Simulation summary

Compound & Space group & Case & Theory & Remark & Result & measured \\
\hline
TaNiSi & #11 & - & r²SCAN & - & ε″ (interband, 0.5 eV) 60; ε″ (interband, 0.75 eV) 38; ε″ (interband, 1 eV) 28; ε″ (interband, 1.25 eV) 26; ε″ (interband, 1.5 eV) 25; ε″ (interband, 2 eV) 21 & - \\
RbMn2PuI8 & #147 & - & r2SCAN+U & - & abs(m_spin) on Mn (SOC) 4.47 Bohr magnetons; abs(m_spin) on Pu (SOC) 4.80 Bohr magnetons; spin contribution to the total magnetic moment with SOC 14.86 μB per formula unit & - \\
Cu2Cd0.75Mn0.25SiSe4 & #31 & randomly substituted solid solution & r²SCAN & - & average magnitude of the local Mn spin moment (atomic spheres) 4.29 Bohr magnetons & - \\
dibismuth tritelluride & #12 & mobile holes (h⁺) & r2SCAN+SOC & The undoped crystal's own electrons and holes change the coefficient by 10 μV/K or more up to 10¹⁹ per cm³ at 300 K, up to 10²⁰ at 600 K and up to 10²⁰ at 900 K, and the second set's often at heavier doping and lower temperature too. Those values, of which some even have their sign reversed, hang on the gap, and on giving electrons and holes the same relaxation time. r2SCAN usually makes a gap too narrow. HSE06 gives these bands a gap of 0.13 eV & thermopower S with 1e+18 carriers/cm³ at 600 K -32 uV/K; thermopower S with 1e+19 carriers/cm³ at 600 K 2 uV/K; thermopower S with 1e+20 carriers/cm³ at 600 K 168 uV/K; thermopower S with 1e+21 carriers/cm³ at 600 K 81 uV/K & - \\
M-yttrium orthotantalate & - & substitutional F impurity at the O site, site 8f at 0.16 0.29 0.66, in the growth that favours it most & r2SCAN with HSE06 band edges & - & defect formation energy at the valence band maximum (q = +1) -3.49 eV; defect formation energy at the valence band maximum (q = 0) 0.90 eV; defect formation energy at the valence band maximum (q = -1) 6.29 eV & - \\
KTaO3/YScO3 on a (001) LaGaO3 substrate & - & - & a dielectric-dependent hybrid+SOC & - & band offset VBM(KTaO3) − VBM(YScO3) -0.126 eV; computed band gap E_g of KTaO3 3.861 eV; computed band gap E_g of YScO3 6.859 eV & - \\
ZnSc2GeN4 & #6 & - & PET-MAD-S 1.6 (machine-learned potential) & - & average volume per atom 12.9 A^3/atom & - \\
MnRh2Cu & #123 & - & r²SCAN & - & magnetization M 1.02 μB/atom & - \\
WSnO4 & Pnna & +0.5% biaxial strain in the (001) plane & HSE & without LO-TO splitting & highest-frequency Γ mode without LO–TO splitting 1000 cm^-1 & unstrained WSnO4 (Pnna): highest zone-centre phonon = 778 cm⁻¹ (powder, micro-Raman spectroscopy) \\
Sr3In2As4 & #15 & - & r2SCAN+rVV10 & - & average Bader volume of Sr 20.7 Å³; average Bader volume of In 22.3 Å³; average Bader volume of As 38.4 Å³ & - \\
ZrVP & P4/nmm & - & r²SCAN & - & mean imaginary dielectric constant ε₂ due to interband transitions at wavelengths of 800 to 2500 nm 33 & - \\
Mg3GeN3 & #148 & - & r²SCAN & - & lowest ω_opt(Γ) (< 0 if imaginary) 130.9 cm^-1; lattice thermal conductivity at room temperature, averaged over x, y and z 5.355 W/m·K; phonon thermal conductivity κ_ph in the plane normal to c at room temperature 5.665 W/m·K; average κ_L at room temperature (isotopically pure) 5.392 W/m·K & - \\